{"compound": "MgZnTe2", "space_group": "P-4m2", "method": "GGA-PBEsol", "average linear CTE at room temperature [×10⁻⁶ K⁻¹]": 5.748, "Grüneisen parameter at room temperature": 0.577, "constant-pressure heat capacity (Cp) at room temperature [J/(mol K)]": 95.20, "S at 298.15 K [J/(mol K)]": 160.12}
{"compound": "D022 Al3V", "space_group": "I4/mmm, tetragonal", "method": "GGA-PBEsol", "lowest ω_opt(Γ) (< 0 if imaginary) [cm⁻¹]": 221.2, "average linear CTE at room temperature [×10⁻⁶ K⁻¹]": 10.05, "in-plane (⊥ c) coefficient of linear thermal expansion at room temperature [×10⁻⁶ K⁻¹]": 9.683, "linear thermal expansion coefficient parallel to the c axis at room temperature [×10⁻⁶ K⁻¹]": 10.78, "Grüneisen parameter at room temperature": 1.542, "constant-pressure heat capacity (Cp) at room temperature [J/(mol K)]": 87.64}
{"compound": "cubic ZnS", "method": "GGA-PBEsol", "average linear CTE at room temperature [×10⁻⁶ K⁻¹]": 6.335, "Grüneisen parameter at room temperature": 0.774, "constant-pressure heat capacity (Cp) at room temperature [J/(mol K)]": 45.16, "S at 298.15 K [J/(mol K)]": 58.74, "observed": "linear thermal expansion coefficient 6.3 10⁻⁶/K (cubic, polycrystal, CVD, hot isostatically pressed, multispectral grade), Grüneisen parameter -0.14 (zincblende, low-temperature limit, from thermal expansion), heat capacity 46 J/(mol K) (298.15 K, evaluated table of thermochemical data), standard entropy 57.7 J/(mol K) (sphalerite, 298.15 K)"}
{"compound": "BiCa2", "space_group": "I4/mmm, tetragonal", "method": "PET-OMAD-S (machine-learned potential)", "S at 298.15 K [J/(mol K)]": 126.93}
{"compound": "La4Pt3", "space_group": "I-43d", "method": "a learned potential, quasi-harmonic to first order, at constant pressure, on a structure that the potential relaxed and DFT didn't", "C_p at room temperature (MLIP) [J/(mol K)]": 174.3}
{"compound": "half-Heusler RhThSb", "method": "r2SCAN, harmonic", "upper-to-lower edge frequency ratio of the lowest phonon band gap (r2SCAN, 1 if no gap)": 1, "highest frequency in the r²SCAN phonon dispersion [cm⁻¹]": 164, "min ω_opt(Γ) (r2SCAN, < 0 if imaginary) [cm⁻¹]": 116, "harmonic heat capacity C_V at 298 K (r2SCAN) [J/(mol K)]": 72.9, "r2SCAN Sb-projected mean phonon frequency ⟨ω⟩ [cm⁻¹]": 127, "one-dimensional root-mean-square displacement of antimony at 298 K from r2SCAN [Å]": 0.076}
{"compound": "zinc-blende BeSe", "space_group": "F-43m", "system": "at 8 GPa", "method": "PET-OMAD-S (machine-learned potential)", "average linear CTE at room temperature [×10⁻⁶ K⁻¹]": 4.744, "Grüneisen parameter at room temperature": 0.760, "constant-pressure heat capacity (Cp) at room temperature [J/(mol K)]": 37.60, "S at 298.15 K [J/(mol K)]": 41.10}
{"compound": "BaMg2Sb2", "space_group": "I4/mmm", "system": "element: Ba", "method": "PBEsol, harmonic", "upper bound over lower bound of the lowest phononic bandgap from DFT-PBEsol (taken as 1 without a gap)": 1.41, "ZPE (PBEsol) [meV per atom]": 25.1, "S_vib (298 K, PBEsol) [J/(mol K)]": 206.5, "normalized first moment of the Ba partial phonon DOS (PBEsol) [cm⁻¹]": 57, "mean force constant of Ba (PBEsol) [N/m]": 29, "single-axis r.m.s. vibration amplitude of barium at 0 K calculated with the PBEsol functional [Å]": 0.0489}